Calculated properties

| Formula | Symmetry | Case | Functional | Remark | Result | experiment |
|---|---|---|---|---|---|---|
| monoclinic CrMo<sub>3</sub>Ta<sub>2</sub>N<sub>6</sub> | C2/m | - | PBEsol+DMFT | - | electronic specific heat coefficient C<sub>el</sub>/T 15.11 mJ/(mol K²) | - |
| hexagonal FeHfSb | P6<sub>3</sub>mc | - | PBEsol+DMFT | - | electronic specific heat coefficient C<sub>el</sub>/T 13.809 mJ/(mol K²) | - |
| monoclinic Ga<sub>2</sub>MgBa<sub>2</sub>As<sub>4</sub> | C2/m | - | r2SCAN+rVV10 | - | vibrational entropy at 50 K 52.2 J/(mol K); vibrational entropy at 100 K 141.3 J/(mol K); vibrational entropy at 200 K 270.9 J/(mol K); vibrational entropy at 298 K 354.6 J/(mol K); vibrational entropy at 600 K 508.5 J/(mol K); vibrational entropy at 1000 K 621.9 J/(mol K) | - |
| NiAs-type NiS | - | - | PET-OMAD-S (machine-learned potential) | - | lowest optical phonon frequency at Γ (imaginary shown as negative) 97.10 cm-1; orientation-averaged linear thermal expansion coefficient α<sub>L</sub>(300 K) 20.79 ppm/K; CTE perpendicular to c at 300 K -13.06 ppm/K; linear thermal expansion coefficient parallel to the c axis at 300 K 88.48 ppm/K; Grüneisen parameter at 300 K 2.988; isobaric heat capacity C<sub>p</sub> at T = 300 K 49.10 J/(mol K) | NiS (R3m): linear thermal expansion coefficient = 14.5 10⁻⁶/K (295 K); NiS (γ, R3m): heat capacity = 47.1 J/(mol K) (298.15 K) |
| amorphous Nb<sub>2</sub>O<sub>5</sub> | - | - | r2SCAN+rVV10 | a learned potential made the glass; the cells have voids | phonon entropy S<sub>ph</sub> (T = 300 K) 2.39 k_B per atom; zero-point vibrational energy 71.3 meV per atom | - |
| MoS3 | Imma | -2% biaxial strain in the (001) plane | PBEsol+DMFT | - | electronic specific heat coefficient C<sub>el</sub>/T 9.884 mJ/(mol K²) | - |
| monoclinic BiPd<sub>4</sub>As | P2<sub>1</sub>/m | - | r²SCAN | - | E<sub>hull</sub> 83 meV per atom; atomization energy per atom 3.85 eV per atom; density of states at the Fermi level 0.44 per eV per atom; bare Sommerfeld coefficient 6.30 mJ/(mol K²); volumetric mass density 11.3 g cm⁻³; DFT+SOC formation energy -0.228 eV per atom | - |
| orthorhombic AlZnCa | Pnma | - | r²SCAN | - | E<sub>hull</sub> 1 meV per atom; atomization energy per atom 2.72 eV per atom; density of states at the Fermi level 0.45 per eV per atom; bare Sommerfeld coefficient 3.21 mJ/(mol K²); volumetric mass density 3.42 g cm⁻³ | - |
| Y3Co7Cu2 | R-3m | - | PBEsol+DMFT | - | electronic specific heat coefficient C<sub>el</sub>/T 110.02 mJ/(mol K²) | - |
| Cu4Al with Zn on 6 of 16 Cu sites and Sb on 1 of 4 Al sites | - | - | r²SCAN | it fails the test of stability | relative volume of formation -2.36 %; heat of formation (ΔH<sub>form</sub>) -0.0456 eV/atom; energy above competing phases 0.12 eV/atom | - |
| tetragonal WLi<sub>6</sub>N<sub>4</sub> | P4<sub>2</sub>/nmc | - | r²SCAN | - | molar heat capacity at constant volume at 50 K 12 J/(mol K); molar heat capacity at constant volume at 100 K 47 J/(mol K); molar heat capacity at constant volume at 200 K 135 J/(mol K); molar heat capacity at constant volume at 298 K 189 J/(mol K); molar heat capacity at constant volume at 600 K 248 J/(mol K); molar heat capacity at constant volume at 1000 K 264 J/(mol K) | - |
| tetragonal Sn<sub>4</sub>Rh<sub>3</sub>NiCa<sub>2</sub> | P-4m2 | - | r²SCAN | - | E<sub>hull</sub> 51 meV per atom; atomization energy per atom 4.38 eV per atom; density of states at the Fermi level 0.68 per eV per atom; bare Sommerfeld coefficient 16.1 mJ/(mol K²); volumetric mass density 7.25 g cm⁻³; DFT+SOC formation energy -0.559 eV per atom | - |
| RuNi5Cu4 | P4/mmm | - | PBEsol+DMFT | - | electronic specific heat coefficient C<sub>el</sub>/T 35.50 mJ/(mol K²) | - |
| tetragonal Ru<sub>8</sub>Ni | I4/mmm | - | PBEsol+DMFT | - | electronic specific heat coefficient C<sub>el</sub>/T 26.721 mJ/(mol K²) | - |
| tetragonal Ni<sub>2</sub>LuB<sub>2</sub>C | I4/mmm | - | r²SCAN | - | Δ<sub>SC</sub> 3.3 meV; relative width of the superconducting gap distribution 83 %; London magnetic penetration depth 60 nm; coherence length 12 nm; γ (with electron-phonon mass enhancement) 18 mJ/(K² mol of formula units); spin-summed density of states at the Fermi energy 0.58 per eV per atom | Sommerfeld coefficient = 20.58 mJ/(mol K²) (at low temperatures, by heat capacity in 9 T, on a polycrystal) |
| orthorhombic MoWNb<sub>2</sub> | Pmmm | - | r²SCAN | - | lowest optical phonon frequency at Γ (imaginary shown as negative) 160.3 cm-1; orientation-averaged linear thermal expansion coefficient α<sub>L</sub>(300 K) 5.735 ppm/K; Grüneisen parameter at 300 K 1.713; isobaric heat capacity C<sub>p</sub> at T = 300 K 95.88 J/(mol K); entropy at 298.15 K 122.80 J/(mol K) | - |
| monoclinic Al<sub>13</sub>Fe<sub>9</sub>Ge<sub>2</sub> | C2/m | double counting: fixed, bands: pbesol, kelvin: 600 | PBEsol+DMFT at 600 K with a fixed double counting | - | relative DMFT spectral weight of the magnetic ions at the poorer gap edge (taken as 0 for no gap or a gap set by a wide band) 0.00 %; electronic heat capacity coefficient by DMFT 14 mJ/(mol K²) | - |
| cubic Fe<sub>7</sub>Ti | Im-3m | - | r²SCAN | - | E<sub>hull</sub> 25 meV per atom; atomization energy per atom 4.72 eV per atom; density of states at the Fermi level 0.75 per eV per atom; bare Sommerfeld coefficient 14.08 mJ/(mol K²); volumetric mass density 7.58 g cm⁻³ | - |
| monoclinic CrMoLa<sub>2</sub>C<sub>3</sub> | Cm | - | r²SCAN | - | E<sub>hull</sub> 60 meV per atom; atomization energy per atom 5.89 eV per atom; density of states at the Fermi level 0.52 per eV per atom; bare Sommerfeld coefficient 8.68 mJ/(mol K²); volumetric mass density 6.88 g cm⁻³ | - |
| ThFeAsN | P4/nmm | - | r²SCAN | - | vibrational entropy at 50 K 13.2 J/(mol K); vibrational entropy at 100 K 39.6 J/(mol K); vibrational entropy at 200 K 85.2 J/(mol K); vibrational entropy at 298 K 118.0 J/(mol K); vibrational entropy at 600 K 182.8 J/(mol K); vibrational entropy at 1000 K 232.8 J/(mol K) | - |
| monoclinic Cs<sub>3</sub>Rb<sub>2</sub>O<sub>8</sub> | C2/m | - | r2SCAN+rVV10 | - | E<sub>hull</sub> 45 meV per atom; atomization energy per atom 3.09 eV per atom; density of states at the Fermi level 0.57 per eV per atom; bare Sommerfeld coefficient 17.4 mJ/(mol K²); volumetric mass density 3.79 g cm⁻³ | - |
| orthorhombic Sn<sub>3</sub>NiCu<sub>2</sub> | Cmmm | - | PBEsol+DMFT | - | electronic specific heat coefficient C<sub>el</sub>/T 5.940 mJ/(mol K²) | - |
| cubic Ga<sub>2</sub>NiTi<sub>3</sub>N | Fd-3m | - | r²SCAN | - | E<sub>hull</sub> 0.0 meV per atom; atomization energy per atom 5.21 eV per atom; density of states at the Fermi level 0.34 per eV per atom; bare Sommerfeld coefficient 5.53 mJ/(mol K²); volumetric mass density 6.61 g cm⁻³ | - |
| orthorhombic MnSr<sub>3</sub>As<sub>3</sub> | Pnma | - | r2SCAN+rVV10 | - | E<sub>hull</sub> 57 meV per atom; atomization energy per atom 3.80 eV per atom; density of states at the Fermi level 0.28 per eV per atom; bare Sommerfeld coefficient 4.62 mJ/(mol K²); volumetric mass density 4.62 g cm⁻³ | - |
| monoclinic Ga<sub>2</sub>Cu<sub>2</sub>Te<sub>3</sub>Se | C2 | - | GGA-PBEsol | - | orientation-averaged linear thermal expansion coefficient α<sub>L</sub>(300 K) 8.056 ppm/K; Grüneisen parameter at 300 K 0.917; isobaric heat capacity C<sub>p</sub> at T = 300 K 192.40 J/(mol K); entropy at 298.15 K 314.80 J/(mol K) | - |
| tetragonal TiTa | P4/nmm | - | PBEsol+DMFT | - | electronic specific heat coefficient C<sub>el</sub>/T 10.374 mJ/(mol K²) | - |
| Sc7Sn3N2 | Cmmm | - | r²SCAN | - | E<sub>hull</sub> 53 meV per atom; atomization energy per atom 5.14 eV per atom; density of states at the Fermi level 0.59 per eV per atom; bare Sommerfeld coefficient 16.7 mJ/(mol K²); volumetric mass density 5.20 g cm⁻³; DFT+SOC formation energy -1.176 eV per atom | - |
| trigonal CsSbP<sub>2</sub>O<sub>8</sub> | P-3 | - | r²SCAN | - | molar heat capacity at constant volume at 50 K 43 J/(mol K); molar heat capacity at constant volume at 100 K 90 J/(mol K); molar heat capacity at constant volume at 200 K 157 J/(mol K); molar heat capacity at constant volume at 298 K 199 J/(mol K); molar heat capacity at constant volume at 600 K 259 J/(mol K); molar heat capacity at constant volume at 1000 K 283 J/(mol K) | - |
| tetragonal TaYSi | I4/mmm | - | r²SCAN | - | E<sub>hull</sub> 40 meV per atom; atomization energy per atom 6.22 eV per atom; density of states at the Fermi level 0.57 per eV per atom; bare Sommerfeld coefficient 4.05 mJ/(mol K²); volumetric mass density 7.97 g cm⁻³; DFT+SOC formation energy -0.641 eV per atom | - |
| orthorhombic RhNi<sub>2</sub>Sc<sub>6</sub> | Immm | - | r²SCAN | - | E<sub>hull</sub> 10 meV per atom; atomization energy per atom 4.78 eV per atom; density of states at the Fermi level 0.85 per eV per atom; bare Sommerfeld coefficient 18.09 mJ/(mol K²); volumetric mass density 4.79 g cm⁻³ | - |
| moganite (SiO<sub>2</sub>) | - | - | r²SCAN | - | vibrational entropy at 50 K 2.7 J/(mol K); vibrational entropy at 100 K 9.6 J/(mol K); vibrational entropy at 200 K 26.1 J/(mol K); vibrational entropy at 298 K 41.4 J/(mol K); vibrational entropy at 600 K 78.9 J/(mol K); vibrational entropy at 1000 K 112.5 J/(mol K) | SiO2 (phase not stated): standard entropy = 41.84 J/(mol K) (298 K) |
| tetragonal Ni<sub>4</sub>ScGe<sub>2</sub> | P4<sub>2</sub>/mnm | - | r²SCAN | - | E<sub>hull</sub> 24 meV per atom; atomization energy per atom 4.83 eV per atom; density of states at the Fermi level 0.89 per eV per atom; bare Sommerfeld coefficient 14.70 mJ/(mol K²); volumetric mass density 7.64 g cm⁻³ | - |